Experiment gives PdF4 (Fdd2, 40 atoms per cell, diffraction) a volume of the conventional unit cell of 502.9 Å³. Experiment gives CsF (Fm-3m, Z = 4) a volume of the conventional unit cell of 216.9 Å³.